YPt₃(100) [Pm3̄m] covered by V₂B₃(010) [Cmcm] | r2SCAN+rVV10 | work of separation 6.37 J m-2 | shortest interatomic distance across the interface 2.47 Å | Φ(V₂B₃) − Φ(YPt₃) -0.98 eV
Pt(SO₄)₂ [C2/m] | r2SCAN+rVV10 | B0 23 GPa
Co₂NiIn₃ [C2/m] | hybrid DFT (HSE06) | volume per atom 15.4 Å³/atom
GaP(111)B [F4̄3m]/Ho₂O₂Se(0001) [P3̄m1] heterojunction, coincidence cell 2 | r2SCAN+rVV10 with HSE06 band edges (remark: 4f levels left out) | hole barrier from GaP into Ho₂O₂Se 0.0498 eV | electron barrier from Ho₂O₂Se into GaP -0.700 eV
NH4Ge3O4(BO4) [P-1], holes | r2SCAN with spin–orbit coupling (remark: The holes are so heavy that they may hop rather than move in bands, which the calculation assumes) | Seebeck coefficient α for a doping density of 1e+18/cm³ at 600 K 775 μV K⁻¹ | Seebeck coefficient α for a doping density of 1e+19/cm³ at 600 K 576 μV K⁻¹ | Seebeck coefficient α for a doping density of 1e+20/cm³ at 600 K 377 μV K⁻¹ | Seebeck coefficient α for a doping density of 1e+21/cm³ at 600 K 174 μV K⁻¹
NpAm₂O₆ [P3̄m1] | r2SCAN+U | Np 6d contribution to N(EF) in states per eV per Np atom 0.027 | Np 5f contribution to N(EF) in states per eV per Np atom 0.73 | Am 6d contribution to N(EF) in states per eV per Am atom 0.040 | Am 5f contribution to N(EF) in states per eV per Am atom 1.44 | O 2p contribution to N(EF) in states per eV per O atom 0.22
ZrMo₂O₈ [P3̄m1], uniaxially strained by +1% along [112̄0] | rev-vdW-DF2 (remark: doubtful: the cells may differ in a second way, such as a distortion that only some of them made, so their differences needn't come from the stated change) | mean lateral strain ε_lat -3.282 %
SrPdCd2 [Cmcm] | DFT (r2SCAN) | RMS Fermi speed 0.58 ×10⁶ m/s | electron–phonon coupling-weighted log-average phonon energy ħω_log 8.7 meV | coupling-weighted RMS phonon energy 10 meV | λ⟨ω²⟩ 47 meV² | energy below which phonons contribute 50% of the EPC constant λ 9.4 meV | maximum phonon energy 18 meV
TiCu5Zn4 [P4/mmm] | DFT (r2SCAN) | calculated band gap 0.00 eV
Sr₂CuO₃ [Immm], point defect Se_O (next to 2 Cu), 1 in every 15 substituted | BLYP | density of electronic states g(E) within roughly 0.4 eV on either side of the Fermi level 0.136 states/eV per atom
Y₂ScNa₃O₆ [C2/m], using the Y₂ScCu₃O₆ cell parameters | r2SCAN+D3(BJ) | mean high-frequency relative permittivity 3.522 | orientationally averaged refractive index in the long-wavelength limit 1.877
Ti₂AlSi [P4/mmm] | DFT (PBEsol) | ΔHf -0.55 eV atom⁻¹
BaSr₃S₄ [P4/mmm] | PET-OMat-S (machine-learned potential) | c44 23.37 GPa | Poisson's ratio (Voigt–Reuss–Hill average) 0.235 | vL (polycrystal) 4.777 km/s | S-wave velocity of the polycrystalline material 2.811 km/s | Debye temperature ΘD from the average sound velocity 300.3 K
NaTaO₃ [R3c] | DFT (r2SCAN) | ΔHf -2.90 eV atom⁻¹ [observed: NaTaO3 (orthorhombic perovskite, Pnma): formation enthalpy = -1378 kJ/mol, or -2.856 eV/atom (powder, 298 K, oxide melt solution calorimetry with thermochemical cycle)]
ZrPtIn₅ [P4/mmm] | DFT (r2SCAN) | volume per atom 22.2 Å³/atom
Ta₄CN₃ [Pm3̄m] | DFT (r2SCAN) | unscreened intraband plasma energy 9.65 eV | negative of the ratio of the real to the imaginary part of the permittivity at 633 nm 2.8 | opaque-surface solar absorptance α_sol 11 % | visible light transmittance of a 10 nm film 31 % | mean ε2 over 800–2500 nm (interband only, no Drude term) 36
Sr₃ZnNiO₆ [R3̄c], 300 K | r2SCAN+U | median free path of the heat carriers 32 nm | median speed of heat-carrying phonons 3.2 km/s | median lifetime of heat-carrying phonons 8.6 ps
Zr₃Ge(110) [P4₂/n]/Si₃N₄(101̄0) [P31c] | r2SCAN+rVV10 with HSE06 band edges (remark: this method failed a lab check: a barrier's change between two metals on one substrate) | φBn 3.48 eV | φBp 2.66 eV
Fe₄₅Co₂₅B₃₀ amorphous alloy | DFT (r2SCAN) (remark: a learned potential made the glass; this method failed its lab check) | lattice thermal conductivity κL at 300 K 0.91 W/m-K
Na₂BeB₂O₅ [C2/c], point defect Be_B | r2SCAN with HSE06 band edges (remark: further charges may be stable) | acceptor ionization energy (-1/0) 2.87 eV | charge-state transition level (-1/0) under the CBM 3.89 eV
LaCuGaAl [R3m] | DFT (r2SCAN) | second-order elastic constant C11 157 GPa | second-order elastic constant C12 42.2 GPa | second-order elastic constant C13 39.8 GPa | second-order elastic constant C33 119 GPa | second-order elastic constant C44 47.6 GPa | second-order elastic constant C14 23.4 GPa
Zn(0001) coating on Sr-terminated SrMoO₃(001) | r2SCAN+rVV10 | work of separation 0.96 J m-2 | work of adhesion (limited to the metal's work of cohesion) 0.96 J m-2 | equilibrium interface separation deq 2.90 Å
RbSr₂SbO₅ [Immm] | r2SCAN shifted to the HSE06 gap | n∞ 1.80 | electronic dielectric constant 3.25 | RI at 589 nm 1.83 | birefringence Δn at long wavelengths 0.042 | Δn(589 nm) 0.043 | reciprocal dispersive power 42
BiMg₂ScO₆ [R3] | DFT (r2SCAN) | electronic dielectric constant 4.37 | ionic dielectric constant 9.21 | index of refraction (n) 2.09 | birefringence δ 0.023 | sub-bandgap reflectance 0.125 | electronic contribution to the polarizability 14.6 Å³ per formula unit
La2Ag3Al5 [P-4m2] | DFT (r2SCAN) | shortest Ag–Al distance 2.52 Å | smallest aluminum–aluminum separation d_min 2.67 Å | smallest silver–silver separation d_min 2.70 Å | shortest La–Al distance 3.31 Å
ZnCrTeO₆ [P3̄1c] | DFT (r2SCAN) | root-mean-square displacement of Zn along one axis at 0 K 0.046 Å | root-mean-square displacement of Cr along one axis at 0 K 0.037 Å | root-mean-square displacement of Te along one axis at 0 K 0.029 Å | root-mean-square displacement of O along one axis at 0 K 0.053 Å
1T-ZrS2 [P-3m1], interstitial H, in the growth that favours it most | r2SCAN+rVV10 with HSE06 band edges (remark: further charges may be stable) | formation energy at the VBM for charge state +1 -0.08 eV | formation energy at the VBM for charge state -1 3.16 eV
P63/mmc NiSb(10-10) on F-43m AlSb(110) | r2SCAN+rVV10 (remark: this method failed a lab check: work of separation) | work of separation 0.81 J m-2
Cs₂AlP₃O₁₀ [P2₁/c], 300 K | DFT (r2SCAN) | κph ∥ a 0.44 W/m-K | b-direction phonon thermal conductivity kph 0.68 W/m-K | lattice thermal conductivity κl in the c direction 0.93 W/m-K
Ag₂MgSiTe₄ [I4̄], (102) slab | DFT (r2SCAN) | surface energy σ 0.36 J m-2
Mg₂Rh₂B [I4/mmm] | DFT (PBEsol) | rigidity modulus 77 GPa | Young modulus 197 GPa
Tl2ErF5 [Immm] | r2SCAN shifted to the HSE06 gap | n∞ 1.70 | electronic dielectric constant 2.90 | RI at 589 nm 1.74 | birefringence Δn at long wavelengths 0.087 | Δn(589 nm) 0.102 | reciprocal dispersive power 30